{"compound": "GaCu₂Se₂S", "space_group": "Cc, #9", "method": "r²SCAN", "elastic constant (C46) [GPa]": -8.9}
{"compound": "alpha-zirconium diantimonide", "method": "r²SCAN", "volume [Å³ per atom]": 24.8, "measured": "volume 24.13 Å³/atom (diffraction)"}
{"compound": "AgLa₃O₆", "space_group": "P2/m, #10", "system": "Eu replacing La, crystallographic site 2n, (x, y, z) = (0.39, 0.5, 0.23)", "method": "r²SCAN with HSE06 band edges", "remark": "further charges may be stable", "zero phonon line (electron capture at charge +1) [eV]": 1.83, "relaxation energy (electron capture at charge +1) [eV]": 0.33, "mean phonon energy (electron capture at charge +1) [meV]": 48, "lower bound on the Huang Rhys factor (electron capture at charge +1)": 6.8, "classical barrier to nonradiative capture (electron capture at charge +1) [eV]": 1.74, "emission peak if radiative (electron capture at charge +1) [eV]": 1.51}
{"compound": "Y₆C₂S", "space_group": "C2/m, #12", "method": "r²SCAN", "bulk modulus [GPa]": 64}
{"compound": "TcLiNaBr₆", "space_group": "P3̄1c, #163", "method": "r²SCAN+rVV10 shifted to the HSE06 gap", "refractive index at 589 nm (across c)": 2.30, "refractive index at 589 nm (along c)": 2.31}
{"compound": "Cr₄InCuS₈", "space_group": "R3m, #160", "method": "r²SCAN", "mean Bader charge (Cu) [e]": 0.62, "mean Bader charge (In) [e]": 1.42, "mean Bader charge (Cr) [e]": 1.38, "mean Bader charge (S) [e]": -0.95}
{"compound": "Pm-3m HoHg(111) on Fm-3m Al(111)", "method": "r²SCAN+rVV10", "work of separation [J/m²]": 2.11, "shortest distance across [Å]": 2.74, "contact potential [eV]": -1.41}
{"compound": "Cs₂SbOF₅", "space_group": "I4mm, #107", "method": "GGA-PBEsol", "elastic constant C33 [GPa]": 20.26, "elastic constant C44 [GPa]": 5.34, "Poisson's ratio (Hill average)": 0.331, "longitudinal speed of sound in a polycrystal [km/s]": 2.219, "transverse speed of sound in a polycrystal [km/s]": 1.114, "elastic Debye temperature [K]": 133.5}